DFT results

Formula & Symmetry & Method & Bulk modulus K [GPa] & measured \\
\hline
europium dicarbide & I4/mmm, #139 & r2SCAN & 58 & - \\
titanium nitride bromide & P4/nmm, #129 & r2SCAN & 29 & - \\
Ba$_2$Pb$_2$P$_2$O & I4/mmm, #139 & GAM & 41 & - \\
alpha-silver gallium oxide & - & vdW-DF3-opt2 & 148 & bulk modulus = 172 GPa (delafossite, powder, high-pressure X-ray diffraction) \\